r2SCAN+rVV10 predicts that MoInO6 (space group P21/m) has a theoretical least direct gap of 2.83 eV. r2SCAN+D3(BJ) predicts that InSbSSe2 (space group P3m1) (+1% [11-20] uniaxial strain) has an electron effective mass of 0.18 electron masses. r2SCAN+U+rVV10 gives WSnCoO6 (space group Pbcn) (remark: the magnetic order is undecided) a largest atomic moment of 2.58 μB, a magnetisation of 0.35 T and a lead of parallel spins over the best other order of 0.0 meV per magnetic atom. GGA-PBEsol predicts that GaInPSb (space group P2221) has a formation energy of -0.1 eV per atom. HSE06 + spin-orbit coupling gives n-type carriers in Ba3Te2Se (space group P-3m1) a Seebeck coefficient at 300 K (doping 1e+18 per cm³) of -488 μV/K, a Seebeck coefficient at 300 K (doping 1e+19 per cm³) of -292 μV/K, a Seebeck coefficient at 300 K (doping 1e+20 per cm³) of -118 μV/K and a Seebeck coefficient at 300 K (doping 1e+21 per cm³) of -29 μV/K. HSE06 + spin-orbit coupling predicts that n-type carriers in Pt2ZrMgSb2 (space group I-42d) has a Seebeck coefficient at 900 K (doping 1e+18 per cm³) of -27 μV/K, a Seebeck coefficient at 900 K (doping 1e+19 per cm³) of -315 μV/K, a Seebeck coefficient at 900 K (doping 1e+20 per cm³) of -214 μV/K and a Seebeck coefficient at 900 K (doping 1e+21 per cm³) of -143 μV/K. r2SCAN shifted to the HSE06 gap gives CmPN2 (space group C2/c) a refractive index at long wavelengths of 2.52, an electronic permittivity of 6.34, a refractive index at 589 nm of 2.72, a birefringence at long wavelengths of 0.414, a birefringence at 589 nm of 0.539 and an onset of direct absorption at 1 per μm of 2.64 eV. r2SCAN+rVV10 gives Au2BaP (space group I-4m2) a field gradient Vzz (Ba) of -1.78 ×10²¹ V/m², a field gradient's asymmetry (Ba) of 0.00, a quadrupole coupling size (Ba) of 10.2 MHz and a highest NQR line (Ba) of 5.09 MHz. As measured, AuLaO3 (Pbcm) has a volume of 15.02 Å³/atom (diffraction). r²SCAN predicts that AuLaO3 (space group C2/m) has a volume of 15 Å³ per atom. r²SCAN gives Al2Sn2S5 (space group Pna21) (remark: signs depend on the cell's orientation) a piezoelectric stress coefficient (e15) of 0.14 C/m², a piezoelectric stress coefficient (e24) of -0.02 C/m², a piezoelectric stress coefficient (e31) of 0.24 C/m², a piezoelectric stress coefficient (e32) of -0.06 C/m² and a piezoelectric stress coefficient (e33) of -0.78 C/m². GGA-PBEsol gives NaCl-type ZnS a density of states within about 0.2 eV of the Fermi level of 0.244 states/eV per atom and a mean Fermi velocity of 3.653 10⁵ m/s. r2SCAN+rVV10 gives NH4Sm(C2O4)(SO4)·H2O (space group P21/c) (remark: 4f levels left out) an energy above hull of 13 meV/atom and a density of 3.20 g/cm³. r²SCAN gives PrO3H3 (space group P63/m) a field gradient Vzz (O) of 13.1 ×10²¹ V/m², a field gradient's asymmetry (O) of 0.05, a quadrupole coupling size (O) of 8.10 MHz, a highest NQR line (O) of 2.43 MHz, a field gradient Vzz (H) of 4.57 ×10²¹ V/m² and a field gradient's asymmetry (H) of 0.01. r²SCAN gives C6H6N2O5 (space group P-1) a r2SCAN gap without the coupling of 2.63 eV. r2SCAN+rVV10 predicts that C8H8CdN4S2 (space group C2/c) has an exfoliation energy of 17.5 meV/Å², an exfoliation energy of 32 meV/atom, a layer ionisation energy of 5.74 eV and a layer electron affinity of 1.88 eV. r²SCAN predicts that SrZn(SeO4)2 (space group R-3) has a highest polar longitudinal frequency of 915 cm-1. HSE06 gives an interstitial sodium atom in glassy O0.6364La0.1818Si0.1818 (avg. over sites) (remark: this method failed its lab check; a learned potential made the glass; the carrier often lies away from the defect) a transition level above valence band (+1/0) of 5.01 eV and a transition level below conduction band (+1/0) of 0.82 eV. r²SCAN gives Ta5Mn (space group C2/m) a permittivity at 633 nm (ε1) of 0.24 and a permittivity at 633 nm (ε2) of 25. GGA-PBEsol gives Mo2V3NbSi2 (space group Pmm2) a formation energy of -0.5 eV per atom. r²SCAN predicts that Al4CoLa (space group Cmcm) has a colour CIELAB (L*) of 79, a colour CIELAB (a*) of 0.00, a colour CIELAB (b*) of -1 and a colour CIELAB (C*) of 1. SCAN+rVV10 gives CsZnGaF6 (space group P312) (on the lattice of CsZnAlF6) a theoretical band gap of 5.6 eV. r²SCAN gives Zn3Ba3Si2 (space group Cmcm) an electrons per atom (filled shells, Ba 5p) of 6.0, a band centre from the Fermi level (filled shells, Ba 5p) of -13.86 eV, an electrons per atom (filled shells, Zn 3d) of 10, a band centre from the Fermi level (filled shells, Zn 3d) of -7.29 eV, an electrons per atom (filled shells, Si 3p) of 4.2 and a band centre from the Fermi level (filled shells, Si 3p) of -1.80 eV. EAM (force field) gives Ag7Cu (space group C2/m) a volume of 17 Å³ per atom. r2SCAN+rVV10 with HSE06 band edges predicts that interstitial S in BaTeS3 (space group Pnma) (in the growth that favours it most) (remark: further charges may be stable) has a formation energy with Fermi level in mid gap of 0.89 eV. r²SCAN gives Ga11Cs8Cl (space group R-3c) an energy above hull of 0.0 meV/atom, a cohesive energy of 2.34 eV/atom and a density of 4.21 g/cm³. r²SCAN predicts that Al4NiMn3 (space group P4/mmm) has an interband ε2 (0.5 eV) of 56, an interband ε2 (0.75 eV) of 44, an interband ε2 (1 eV) of 33, an interband ε2 (1.25 eV) of 27, an interband ε2 (1.5 eV) of 21 and an interband ε2 (2 eV) of 16. r²SCAN gives CoMgNaH6 (space group F-43m) a formation energy of -0.3 eV per atom. r²SCAN gives SnAg4F10 (space group I4/m) a states at the Fermi level per eV per atom of its element (Ag 4d) of 0.99, a states at the Fermi level per eV per atom of its element (Sn 5s) of 0.011, a states at the Fermi level per eV per atom of its element (Sn 5p) of 0.007 and a states at the Fermi level per eV per atom of its element (F 2p) of 0.17. r2SCAN+rVV10 predicts that SnPb2GeS5 (space group Cmc21) has a formation energy of -0.5 eV per atom. HSE06 predicts that Pb2Hg2MgS5 (space group Imm2) (remark: without LO-TO splitting) has a highest zone-center phonon of 333 cm⁻¹. r2SCAN+rVV10 shifted to the HSE06 gap gives C24H44Cu2O10 (space group P-1) an onset of direct absorption at 1 per μm of 4.18 eV, a theoretical onset above band gap of 0.06 eV, an onset of direct absorption at 10 per μm of 5.03 eV, a direct absorption at 589 nm of 0.00 per μm and an efficiency of an ideal solar cell 0.5 μm thick by direct absorption of 0.0 %. r2SCAN+rVV10 gives Fm-3m HfC(100) on I41/amd YSi2(103) a work of separation of 1.96 J/m², a shortest distance across of 1.85 Å and a contact potential of -0.05 eV.